Simulation summary

hexagonal LaNi4Ga (P-6m2) / r²SCAN / G 57.1 GPa / Young modulus 150 GPa / Poisson ratio 0.32 / mass density 8.34 g cm⁻³ / K 137 GPa / universal anisotropy index A^U 0.18
tetragonal TiPd5Ge (P4/mmm) / r²SCAN / ħΩ_p 2.7 eV / root mean square electron velocity on the Fermi surface 0.37 ×10⁶ m/s / logarithmic average phonon frequency ω_log 17 meV / α²F(ω)/ω-weighted RMS phonon energy 19 meV / λ⟨(ħω)²⟩ 49 meV² / λ-weighted median phonon energy 18 meV
KLiUTe3 (Cmcm) / r2SCAN+rVV10 / computed energy gap 0.61 eV
cubic YFe5 (F-43m) / r²SCAN / cell volume per atom 14.4 Å^3/atom [experimental value: YFe5 (P6/mmm): volume = 13.90 Å³/atom (diffraction)]
orthorhombic Cu2SiS3(010) surface (Fdd2), t_film = 5.5 Å / SevenNet-l3i5 (machine-learned potential) / specific surface energy 0.28 J/m^2
trigonal Li2AgF3 (P-3m1), pressurized to 1.5 GPa / EV93 / median optical transition energy 9.896 eV
Si5Ge3Sn2 (Cm) / LDA / computed HOMO-LUMO gap 0.026 eV
rhombohedral Na4CdU3N8 (R-3m), Cd_Na defect, site 3a: 0 0 0 / r2SCAN with HSE06 band edges / (+/0) charge transition level above the VBM 1.42 eV / (+/0) charge transition level below the CBM 0.85 eV
tetragonal Ba2Pt4Zn3Ga (P-4m2) / r²SCAN / mean atoms-in-molecules (AIM) basin volume for Ba 23.9 Å³ / mean atoms-in-molecules (AIM) basin volume for Pt 25.4 Å³ / mean atoms-in-molecules (AIM) basin volume for Zn 14.1 Å³ / mean atoms-in-molecules (AIM) basin volume for Ga 15.3 Å³
CoZn2Ge (P63/mmc) / rMS-RPBEl / mean density of states in a window of roughly ±0.2 eV centred on E_F 0.264 states/eV per atom
tetragonal Ti4Fe3Cu (P4/mmm) / r²SCAN / Fermi-level density of states 0.71 per eV per atom
η-W3Fe3N / r²SCAN / W magnetic moment 0.04 μ_B / N magnetic moment 0.03 μ_B
Fe2AlSi (Pm-3m) / r²SCAN / Fermi-level density of states 0.65 per eV per atom
tetragonal Sr2Ca2SbAsO (I4mm) / r2SCAN and r2SCAN+rVV10 / static dielectric constant ε_0 17.3
monoclinic CaLaAl3O7 (P2_1) / r²SCAN (remark: signs depend on the cell's orientation) / piezoelectric strain constant d14 -0.2 pC/N / piezoelectric strain constant d16 3.4 pC/N / piezoelectric strain constant d21 0.9 pC/N / piezoelectric strain constant d22 2.1 pC/N / piezoelectric strain constant d23 -2.3 pC/N / piezoelectric strain constant d25 -8.1 pC/N
monoclinic Y3Fe2Si4 (C2/m) / r²SCAN / Drude plasma energy ħΩ_p 1.62 eV / root mean square (RMS) electron velocity on the Fermi surface 2.32 ×10⁵ m/s / ρλ 48.4 ×10⁻¹⁶ Ω m² / minimum unscreened plasma frequency 1.23 eV / plasma frequency along the direction where it is highest 1.98 eV / product of resistivity and electron mean free path along the most favourable axis 35.5 ×10⁻¹⁶ Ω m²